Laboratory data

According to lab measurements, Pt3I8 (P41212, Z = 4) has a cell volume V of 1453 Å³. According to lab measurements, Li2P2PdO7 (Imma, Z = 4, diffraction) has a cell volume V of 548.2 Å³. According to lab measurements, LuVO4 (zircon type, I41/amd, 24 atoms per cell) has a cell volume V of 307.5 Å³. In the laboratory, Li4BH10N3 (I213, Z = 8, 293 K, diffraction) shows a cell volume V of 1216 Å³. According to lab measurements, CsSnBr3 (Pm-3m, 5 atoms per cell, powder, 300 K) has a cell volume V of 195.5 Å³. In the laboratory, Eu5Sn2As6 (Pbam, 26 atoms per cell, 150 K, diffraction) shows a cell volume V of 719.6 Å³. In the laboratory, La (Fm-3m, 4 atoms per cell, diffraction) shows a cell volume V of 148.5 Å³. According to lab measurements, K3HoV2O8 (P-3m1, 14 atoms per cell, 293 K, diffraction) has a cell volume V of 224.4 Å³. According to lab measurements, AlCuS2 (I-42d, 16 atoms per cell, diffraction) has a cell volume V of 294 Å³. In the laboratory, Rb2SnCl6 (Fm-3m, 36 atoms per cell, single crystal, 105 K, single-crystal X-ray diffraction) shows a cell volume V of 1006 Å³. According to lab measurements, B7Sb2H9C2 (Pna21, Z = 4, 150 K, diffraction) has a cell volume V of 895.8 Å³. According to lab measurements, C8H13NO2 (P21, Z = 2, 193 K, diffraction) has a cell volume V of 427.3 Å³. In the laboratory, Sn (bct, I41/amd, 4 atoms per cell, 293 K) shows a cell volume V of 108.1 Å³. In the laboratory, K2ReCl6 (K2PtCl6 type, Fm-3m, 36 atoms per cell) shows a cell volume V of 952.8 Å³. In the laboratory, Fe2VGa (L2_1, Fm-3m, Z = 4) shows a cell volume V of 193.3 Å³. In the laboratory, YTl (Pm-3m, Z = 1, diffraction) shows a cell volume V of 52.78 Å³. In the laboratory, Zn5P6H22N2O22 (P-1, Z = 1, 293 K, diffraction) shows a cell volume V of 615.2 Å³. In the laboratory, Pr (α, close-packed hexagonal, P63/mmc, 4 atoms per cell) shows a cell volume V of 138.2 Å³. In the laboratory, Zn3P2 (tetragonal, P42/nmc, Z = 8) shows a cell volume V of 749.4 Å³. According to lab measurements, Mn3Ti3O (Fe3W3C type (eta-carbide), Fd-3m, 112 atoms per cell) has a cell volume V of 1368 Å³. In the laboratory, Mg3GaNi2 (Fd-3m, 96 atoms per cell, 293 K, diffraction) shows a cell volume V of 1516 Å³. According to lab measurements, ZrP2O7 (cubic, Pa-3, Z = 4) has a cell volume V of 552.6 Å³. According to lab measurements, PbWO4 (I41/a, Z = 4, powder X-ray diffraction) has a cell volume V of 360.6 Å³. In the laboratory, CdH8Pb2C4Br2O4 (P-1, Z = 2, 293 K, diffraction) shows a cell volume V of 599.3 Å³. In the laboratory, Mo15Se19 (R-3c, hexagonal axes, 204 atoms per cell, diffraction) shows a cell volume V of 4597 Å³. In the laboratory, C20H19ClN2O (P1, Z = 1, 296 K, diffraction) shows a cell volume V of 431.5 Å³. In the laboratory, H5C4SBrN2 (Pbca, 104 atoms per cell, 295 K, diffraction) shows a cell volume V of 1367 Å³. In the laboratory, C10H6BBr (P21/c, Z = 4, 123 K, diffraction) shows a cell volume V of 794.2 Å³. In the laboratory, Ga2CoO4 (spinel, Fd-3m, 56 atoms per cell) shows a cell volume V of 576.6 Å³. In the laboratory, KFeC6N3O3 (R-3, hexagonal axes, 84 atoms per cell, 293 K, diffraction) shows a cell volume V of 1553 Å³. In the laboratory, LaAgSeO (P4/nmm, Z = 2) shows a cell volume V of 158.2 Å³. In the laboratory, DyH2 (β (fluorite), Fm-3m, 12 atoms per cell, 300 K) shows a cell volume V of 141.1 Å³.